Calculated properties

When beta-cristobalite SiO2 (I-42d) is calculated with PBEsol, the cell volume per atom is 15.2 Å³ per atom. Experimentally, SiO2 (P3221) has a volume of 12.56 Å³/atom (diffraction).

When ordered HgTe0.75S0.25 (P-43m) is calculated with PBEsol, the cell volume per atom is 32.2 Å³ per atom.

When In2NP (P-3m1) is calculated with rev-vdW-DF2, the cell volume per atom is 17.0 Å³ per atom.

We ran PBEsol on ScAl2N3 (P3m1) (+3% uniaxial strain along [0001]) and found that its cell volume per atom is 11.9 Å³ per atom.

We ran PET-OMat-S (machine-learned potential) on CsAu (Pm-3m) and found that its cell volume per atom is 41.8 Å³ per atom. Experimentally, it has a volume of 38.71 Å³/atom (diffraction).

We ran MACE-MPA-0 (machine-learned potential) on zinc-blende GaP (-1% biaxial strain in the (111) plane) and found that its cell volume per atom is 20.6 Å³ per atom. Measurements on unstrained GaP (F-43m) find a volume of 20.24 Å³/atom (diffraction).

When ordered TlI0.25Cl0.75 (R3m) is calculated with r2SCAN+rVV10, the cell volume per atom is 33.4 Å³ per atom.

We ran SevenNet-0 (machine-learned potential) on Al3NP2 (P3m1) and found that its cell volume per atom is 17.0 Å³ per atom.